DFT results

La3Zn2Ga (Cmmm) | r2SCAN meta-GGA | volume per atom: 27 Å3/atom
K<sub>2</sub>CdF<sub>4</sub> (Pbam, No. 55) | r2SCAN meta-GGA | volume per atom: 17 Å3/atom
CsLiSO<sub>4</sub> (F-43m, No. 216) | r2SCAN meta-GGA | volume per atom: 17 Å3/atom [experiment: CsLiSO4 (Pnma): volume 16.25 Å³/atom (diffraction)]
In<sub>3</sub>Al<sub>2</sub>Sb<sub>3</sub>As<sub>2</sub> (Cm, No. 8), at 1.5 GPa | HSE06 hybrid DFT | volume per atom: 29 Å3/atom
Ba<sub>2</sub>OsBiO<sub>6</sub> (R-3, No. 148) | HSE06 hybrid DFT (remark: not the ground state) | volume per atom: 15 Å3/atom
MnPd<sub>4</sub>Sn (C2/m, No. 12) | r2SCAN meta-GGA | volume per atom: 16 Å3/atom
C<sub>4</sub>H<sub>5</sub>F<sub>3</sub>O<sub>3</sub> (P-1, No. 2), at 3 GPa | HSE06+D3 | volume per atom: 8 Å3/atom [experiment: C4H5F3O3 (P-1) at ambient pressure: volume 9.98 Å³/atom (100 K, diffraction)]
ZnB12O14(OH)10 (P21/c) | HSE06+D3 | volume per atom: 9 Å3/atom [experiment: volume 8.94 Å³/atom (296 K, diffraction)]
4H-Ag (P6<sub>3</sub>/mmc, No. 194), -2% biaxial strain in the (0001) plane | GFN1-xTB (tight binding) | volume per atom: 19 Å3/atom [experiment: unstrained Ag (P63/mmc): volume 18.04 Å³/atom (diffraction)]
CaMnRhSi<sub>2</sub> (I-4m2, No. 119) | r2SCAN meta-GGA | volume per atom: 17 Å3/atom
CaMnF<sub>6</sub> (R-3, No. 148) | r2SCAN+U | volume per atom: 14 Å3/atom
ordered Sr<sub>0.5</sub>Ca<sub>0.5</sub>O (I4<sub>1</sub>/amd, No. 141), +1.5% uniaxial strain along [110] | rigid-ion Morse (force field) | volume per atom: 15 Å3/atom
Ca<sub>6</sub>As<sub>2</sub>PN (P2<sub>1</sub>/c, No. 14) | r2SCAN+rVV10 | volume per atom: 25 Å3/atom
chalcopyrite CuGaS2 (I-42d) | HSEsol | volume per atom: 18 Å3/atom [experiment: volume 18.72 Å³/atom (diffraction)]
InSb2Se3 (P-3m1) | r2SCAN+rVV10 | volume per atom: 28 Å3/atom
Na<sub>2</sub>AgTiF<sub>8</sub> (Cmmm, No. 65) | r2SCAN meta-GGA | volume per atom: 14 Å3/atom
YNiSi<sub>3</sub> (Cmmm, No. 65) | revPBE+D3 | volume per atom: 16 Å3/atom [experiment: YNiSi3 (Amm2): volume 16.59 Å³/atom (diffraction)]
CSe<sub>2</sub> (Pa-3, No. 205), at 1.5 GPa | vdW-DF2 | volume per atom: 29 Å3/atom
skutterudite EuRu<sub>4</sub>Sb<sub>12</sub> | r2SCAN+D4 | volume per atom: 24 Å3/atom
Cu2Au6Ge (C2/m) | r2SCAN meta-GGA | volume per atom: 16 Å3/atom
Ba<sub>2</sub>Mg<sub>4</sub>In<sub>3</sub>Ga (P-4m2, No. 115) | r2SCAN meta-GGA | volume per atom: 29 Å3/atom
Al<sub>4</sub>Ni<sub>3</sub>Ag (P-4m2, No. 115), +1.6% uniaxial strain along [001] | CHGNet 0.3.0 (machine-learned potential) | volume per atom: 13 Å3/atom
Nb2PdPt (Cmmm) | r2SCAN meta-GGA | volume per atom: 16 Å3/atom
Be2Zn3S5 (R3m) | HSE06 hybrid DFT | volume per atom: 18 Å3/atom